Laboratory data

| formula | unit cell volume [Å³], lab-measured |
|---|---|
| In2Pt (Fm-3m, Z = 4, polycrystal, Guinier powder XRD) | 258 |
| BaZrO3 (Pm-3m, Z = 1) | 74 |
| LiCoO2 (R-3m, hexagonal axes, Z = 3, powder, annealed at 900 C with 0.3 wt% MgCO3, Mg near surface, XRD) | 96 |
| Al3Dy (Ni3Ti type, P63/mmc, Z = 4) | 307 |